{"formula": "TaCuSi", "sg": "P63/mmc", "xc": "r2SCAN", "elastic constant C33 [GPa]": 254.2, "elastic constant C44 [GPa]": 129.6, "Poisson's ratio (Hill average)": 0.282, "longitudinal speed of sound in a polycrystal [km/s]": 5.633, "transverse speed of sound in a polycrystal [km/s]": 3.101, "elastic Debye temperature [K]": 426.1}
{"formula": "shandite-type Pd3Tl2S2", "xc": "PBEsol + spin-orbit coupling", "resistivity at 300 K (a) [μΩ cm]": 62, "resistivity at 300 K (c) [μΩ cm]": 60}
{"formula": "V2Sn", "sg": "I4/mmm", "xc": "LDA", "energy of formation [eV per atom]": -0.1}
{"formula": "Pt3ZnPbSb", "sg": "P21/m", "xc": "HSE06", "calculated band gap [eV]": 0.0}
{"formula": "CaV4O8", "sg": "C2/m", "xc": "r²SCAN+U", "plasma frequency [eV]": 1.13, "rms Fermi velocity [×10⁵ m/s]": 1.63, "resistivity times mean free path [×10⁻¹⁶ Ω m²]": 65.1, "lowest plasma frequency [eV]": 0.20, "highest plasma frequency [eV]": 1.75, "resistivity times mean free path along best axis [×10⁻¹⁶ Ω m²]": 27.3}
{"formula": "CoInSn2", "sg": "P-3m1", "xc": "r2SCAN", "remark": "the magnetic order is undecided", "net moment [μB per atom]": 0.0}
{"formula": "Tm2Al3Si2", "sg": "C2/m", "xc": "r2SCAN", "plasma frequency [eV]": 4.44, "rms Fermi velocity [×10⁵ m/s]": 7.26, "resistivity times mean free path [×10⁻¹⁶ Ω m²]": 19.2, "lowest plasma frequency [eV]": 4.02, "highest plasma frequency [eV]": 4.78, "resistivity times mean free path along best axis [×10⁻¹⁶ Ω m²]": 17.2}
{"formula": "Li2MgBr4", "sg": "Cmmm", "case": "uniaxially strained by +0.8% along [010]", "xc": "HSE06", "lattice constant a [Å]": 7.800, "lattice constant b [Å]": 11.13, "lattice constant c [Å]": 3.854, "density [g/cm³]": 3.551, "mean distance to the nearest neighbour [Å]": 2.690, "shortest distance from Br to its first shell of neighbours [Å]": 2.669, "expt.": "Li2MgBr4 (Cmmm): a = 7.779, b = 11.043, c = 3.865 Å (318 K, neutron powder diffraction, on the paper's own axes)"}
{"formula": "La3MgAlS7", "sg": "P63", "case": "Si on Al's site", "xc": "HSE06", "transition level above valence band (+1/-1) [eV]": 3.20, "transition level below conduction band (+1/-1) [eV]": 0.17}
{"formula": "La5Sn2OSe", "sg": "P4/mmm", "xc": "r²SCAN+rVV10", "interband ε2 (0.5 eV)": 34, "interband ε2 (0.75 eV)": 22, "interband ε2 (1 eV)": 17, "interband ε2 (1.25 eV)": 15, "interband ε2 (1.5 eV)": 13, "interband ε2 (2 eV)": 11}
{"formula": "Pd5ZnAl6", "sg": "P2/m", "xc": "r2SCAN", "remark": "metallic, and in good metals electrons carry most of the heat", "bulk over shear modulus": 3.13, "longitudinal sound speed [km/s]": 5.52, "transverse sound speed [km/s]": 2.61, "mean sound speed [km/s]": 2.94, "Debye temperature [K]": 361, "minimum lattice thermal conductivity [W/(m K)]": 1.0}
{"formula": "WSn2Se6", "sg": "P-6m2", "case": "on the lattice of WMo2Se6", "xc": "TM", "density of states within about 0.2 eV of the Fermi level [states/eV per atom]": 0.218}